Task: estimate the PET-MAD-S 1.6 (machine-learned potential) result for Sc4ZrZn in P4/mmm.
Answer: shear modulus (Hill average) 29.09 GPa, Young's modulus (Hill average) 74.26 GPa, elastic constant C11 97.24 GPa, elastic constant C12 27.18 GPa, elastic constant C13 42.94 GPa and elastic constant C33 77.37 GPa

In experiments on SnO2 (P42/mnm), the shear modulus is 101.7 GPa, the Young's modulus is 263 GPa (298 K), the Poisson's ratio is 0.29 (298 K) and the transverse speed of sound is 3.81 km/s. In experiments on SnO2 (rutile, P42/mnm), the longitudinal speed of sound is 7.02 km/s and the Debye temperature is 563 K.
Task: estimate the SevenNet-0 (machine-learned potential) result for SnO2 in Pbca.
Answer: shear modulus (Hill average) 62.37 GPa, Young's modulus (Hill average) 164.2 GPa, Poisson's ratio (Hill average) 0.317, longitudinal speed of sound in a polycrystal 6.061 km/s, transverse speed of sound in a polycrystal 3.140 km/s and elastic Debye temperature 442.9 K

Q: What does MACE-MPA-0 (machine-learned potential) give for Sn4MgSe2Te3 in R3m?
A: The shear modulus (Hill average) is 14.76 GPa, the Young's modulus (Hill average) is 38.15 GPa, the elastic constant C11 is 55.99 GPa, the elastic constant C12 is 24.36 GPa, the elastic constant C13 is 21.73 GPa and the elastic constant C33 is 35.72 GPa.

Q: What does PET-OMAD-S (machine-learned potential) give for Bi4O4TeSe in Cmmm?
A: The shear modulus (Hill average) is 29.52 GPa, the Young's modulus (Hill average) is 78.81 GPa, the highest zone-centre vibration of the computed cell is 437.5 cm⁻¹, the energy of mixing from Bi2O2Se and Bi2O2Te in the I4/mmm structure is 7.783 meV/atom, the Poisson's ratio (Hill average) is 0.335 and the longitudinal speed of sound in a polycrystal is 3.512 km/s.

Q: What does PET-OMAD-S (machine-learned potential) give for Sr2CaMg6N6 in P-31m?
A: The shear modulus (Hill average) is 74.85 GPa, the Young's modulus (Hill average) is 178.5 GPa, the highest zone-centre vibration of the computed cell is 509.4 cm⁻¹, the energy of mixing from SrMg2N2 and CaMg2N2 in the P-3m1 structure is 7.438 meV/atom, the Poisson's ratio (Hill average) is 0.192 and the longitudinal speed of sound in a polycrystal is 7.435 km/s.

Q: What does DFT-PBEsol give for Cu2TlBSe4 in I-4?
A: The shear modulus (Hill average) is 27.37 GPa, the Young's modulus (Hill average) is 72.90 GPa, the highest zone-centre vibration of the computed cell is 519.4 cm⁻¹, the energy of mixing from CuBSe2 and CuTlSe2 in the I-42d structure is 35.36 meV/atom, the Poisson's ratio (Hill average) is 0.332 and the longitudinal speed of sound in a polycrystal is 4.052 km/s.

Task: estimate the MACE-MPA-0 (machine-learned potential) result for Sr2AgP in R-3m.
Answer: shear modulus (Hill average) 13.11 GPa, Young's modulus (Hill average) 34.34 GPa, elastic constant C11 59.03 GPa, elastic constant C12 20.26 GPa, elastic constant C13 21.13 GPa and elastic constant C33 35.29 GPa

Q: What does MACE-MPA-0 (machine-learned potential) give for Ti3Zn2Al in Cmmm?
A: The shear modulus (Hill average) is 61.69 GPa, the Young's modulus (Hill average) is 158.3 GPa, the Poisson's ratio (Hill average) is 0.283, the longitudinal speed of sound in a polycrystal is 6.210 km/s, the transverse speed of sound in a polycrystal is 3.413 km/s and the elastic Debye temperature is 451.9 K.

Task: estimate the MACE-MPA-0+D3(BJ) (machine-learned potential) result for AgZn2I5 in P1.
Answer: shear modulus (Hill average) 6.49 GPa, Young's modulus (Hill average) 16.59 GPa, highest zone-centre vibration of the computed cell 198.4 cm⁻¹, Poisson's ratio (Hill average) 0.278, longitudinal speed of sound in a polycrystal 2.043 km/s and transverse speed of sound in a polycrystal 1.132 km/s

Q: What does MACE-MPA-0 (machine-learned potential) give for Ba2FeGa in R3m?
A: The shear modulus (Hill average) is 8.08 GPa, the Young's modulus (Hill average) is 20.82 GPa, the elastic constant C11 is 35.30 GPa, the elastic constant C12 is 12.92 GPa, the elastic constant C13 is 7.40 GPa and the elastic constant C33 is 24.63 GPa.

Task: estimate the PET-OMAD-S (machine-learned potential) result for β-ZrSi in Cmcm.
Answer: shear modulus (Hill average) 87.58 GPa, Young's modulus (Hill average) 215.5 GPa, Poisson's ratio (Hill average) 0.231, longitudinal speed of sound in a polycrystal 6.605 km/s, transverse speed of sound in a polycrystal 3.909 km/s and elastic Debye temperature 498.6 K

Q: What does PET-OMat-S (machine-learned potential) give for SrCaCo4Ge4 in Cmmm?
A: The shear modulus (Hill average) is 52.24 GPa, the Young's modulus (Hill average) is 128.7 GPa, the Poisson's ratio (Hill average) is 0.231, the longitudinal speed of sound in a polycrystal is 4.848 km/s, the transverse speed of sound in a polycrystal is 2.866 km/s and the elastic Debye temperature is 367.1 K.

Task: estimate the SevenNet-0 (machine-learned potential) result for MgLaNO in Pca21.
Answer: shear modulus (Hill average) 32.06 GPa, Young's modulus (Hill average) 84.74 GPa, Poisson's ratio (Hill average) 0.322, longitudinal speed of sound in a polycrystal 4.920 km/s, transverse speed of sound in a polycrystal 2.523 km/s and elastic Debye temperature 334.4 K

Q: What does PET-MAD-S 1.6 (machine-learned potential) give for LaYAgCu in P4mm?
A: The shear modulus (Hill average) is 20.50 GPa, the Young's modulus (Hill average) is 55.02 GPa, the elastic constant C11 is 78.45 GPa, the elastic constant C12 is 43.55 GPa, the elastic constant C13 is 48.49 GPa and the elastic constant C33 is 85.58 GPa.

Task: estimate the DFT (LDA) result for LiCaAs in P-6m2.
Answer: shear modulus (Hill average) 31.49 GPa, Young's modulus (Hill average) 77.92 GPa, elastic constant C11 115.7 GPa, elastic constant C12 34.73 GPa and elastic constant C13 9.54 GPa

Task: estimate the PET-MAD-S 1.6 (machine-learned potential) result for Ba2PtI in P21/m.
Answer: shear modulus (Hill average) 11.84 GPa, Young's modulus (Hill average) 31.05 GPa, highest zone-centre vibration of the computed cell 117.6 cm⁻¹, Poisson's ratio (Hill average) 0.311, longitudinal speed of sound in a polycrystal 2.528 km/s and transverse speed of sound in a polycrystal 1.324 km/s